DFT results

LiCo2As2 (I4/mmm, No. 139); r²SCAN; magnetic moment per atom: 0.00 μ_B/atom
surface of NC–Si–O–Si(NH)–Br dimers (strain ε = +1.5%); r²SCAN ΔSCF with a full core hole; nitrogen 1s binding-energy shift ΔEB: -0.84 eV; right-atom Si 2p BE shift: 1.70 eV
BiSeI (Pnma, No. 62); r²SCAN+D4; atomic volume: 33.6 A^3/atom [experiment: volume = 32.34 Å³/atom (293 K, diffraction)]
Th(PO4)Br (P2_1/c, No. 14); r²SCAN+rVV10; bulk modulus B: 76 GPa
VP2O7 (P2_1/m, No. 11); GGA-PBE; ΔEf: -1.97 eV per atom
defect chalcopyrite HgGa2Se4; r²SCAN+rVV10; ΔEf: -0.60 eV per atom
2H-CuInO2 (P6_3/mmc, No. 194); GGA-PBEsol; Voigt–Reuss–Hill shear modulus: 36.53 GPa; Hill Young's modulus EH: 100.5 GPa; C11: 179.1 GPa; C12: 78.14 GPa; C13: 108.3 GPa
full-Heusler ZrNi2In; SCAN; atomic volume: 15.2 A^3/atom
K3AgO2 (Ibam); r²SCAN; ΔEf: -1.05 eV per atom
WRe (Pm-3m, No. 221); GGA-PBE; atomic volume: 15.6 A^3/atom
LiBC (P6_3/mmc, No. 194), uniaxial strain ε = +1% along [1-100]; GGA-PBEsol; Voigt–Reuss–Hill shear modulus: 134.5 GPa; Hill Young's modulus EH: 311.2 GPa; E(ε) − E(0): 1.411 meV/atom; σ_uniaxial (tensile > 0): 6.253 GPa; Hill-averaged Poisson ratio: 0.157
AlTaO4 (P2/c, No. 13); GW (G₀W₀@r²SCAN); theoretical energy gap: 5.96 eV
rock-salt SnSe, (0 0 1) facet, 11.9 Å thick; MS2; surface electron affinity (EA): 3.64 eV [experiment: SnSe (orthorhombic (GeS-type, Pnma)): surface electron affinity = 4.03 eV ((100) face, photoemission plus optical absorption)]
NiHf2S4 (Cm, No. 8), temperature: 600; a constant relaxation time in r²SCAN with spin-orbit coupling; thermopower of the undoped material at 600 K: -32 uV/K
NbC (P6_3/mmc, No. 194), cell parameters taken from NbN; GGA-PBEsol; density of states N(E) averaged over approximately EF ± 0.2 eV: 0.528 states/eV per atom
Nb8C5N (Cmmm, No. 65), -1.5% equibiaxial strain in (010); PET-OMat-S (machine-learned potential); E(ε) − E(0): 10.31 meV/atom; mean in-plane stress (negative in compression): -9.084 GPa
NaLi2H3 (C2/m); r²SCAN; theoretical energy gap: 4.33 eV
GaP; GGA-PBEsol; unit-cell parameter a: 5.438 Å; calculated density: 4.159 g/cc; ⟨dNN⟩: 2.355 Å; distance from gallium to the closest atom in its first coordination shell: 2.355 Å; maximum first-shell Ga–neighbour separation r_max: 2.355 Å [experiment: a = 5.45 Å (300 K), density = 4.1297 g/cm³ (single crystal, 300 K)]
Na2Te (Fm-3m, No. 225); PBE0@PBE; theoretical energy gap: 3.49 eV
RuTa3S6 (P6_322, No. 182); r²SCAN; theoretical energy gap: 0.00 eV
LiYTe2 (R-3m); GGA-PBEsol; calculated density: 5.301 g/cc; ⟨dNN⟩: 3.003 Å; unit-cell parameter a: 4.276 Å; c-axis length: 20.83 Å; ⟨d⟩ from the Te site to its 6 NNs: 3.018 Å
K2W4O13 (C2, No. 5); r²SCAN; clamped-ion dielectric permittivity ε(∞): 3.70; min. optical phonon freq. (Γ point): 65 cm⁻¹; highest zone-centre vibrational frequency including the LO shift: 984 cm⁻¹; mean polar phonon frequency: 208 cm⁻¹
KSrF3 (R3c, No. 161); r²SCAN; total (electronic + ionic) dielectric constant: 5.8
AuGa2 (Fm-3m); r²SCAN; lowest optical phonon frequency at Γ (imaginary shown as negative): 137.6 cm⁻¹; e-ph coupling constant: 0.570; electron mean free path λ (300 K): 11.03 nm [experiment: electron–phonon coupling constant = 0.442 (fluorite, single crystal, by McMillan's formula, from measured Tc, assuming mu* = 0.1)]
MgGeO2 (C2/c, No. 15); r²SCAN+U; magnetic moment per atom: 0.00 μ_B/atom
crystal of CdTe grown at anion share 0.1 and a temperature of 700 °C, with phosphorus doping of 10^17 per cm³; VASP (PBEsol) (remark: in holes, at the solubility limit); log₁₀ of the upper limit on doping in cm⁻³: 19.23
SrCaPCl (P4/mmm); PET-MAD-S 1.6 (machine-learned potential); Voigt–Reuss–Hill shear modulus: 32.87 GPa; Hill Young's modulus EH: 78.83 GPa
crystal of GaSe grown at anion share 0.7 and a temperature of 900 °C, with zinc doping of 10^17.9 per cm³; our DFT code (r²SCAN); common logarithm of the number of holes per cubic centimeter: 17.22; supersaturation Δμ: -0.362 eV
NaYCl4 (P-1); r²SCAN+rVV10 (remark: without LO-TO splitting); highest optical phonon frequency at Γ: 290 cm⁻¹
Cu2MgO4 (Imma, No. 74); r²SCAN; magnetic moment per atom: 0.54 μ_B/atom
CsSmCdTe3 (Cmcm, No. 63); r²SCAN; atomic volume: 39.3 A^3/atom [experiment: volume = 37.87 Å³/atom (293 K, diffraction)]
Bi4Re2O13 (P2_1, No. 4); r²SCAN; calculated density: 7.46 g/cc; decomposition energy (negative if stable): 10 meV/atom; E_coh: 4.77 eV per atom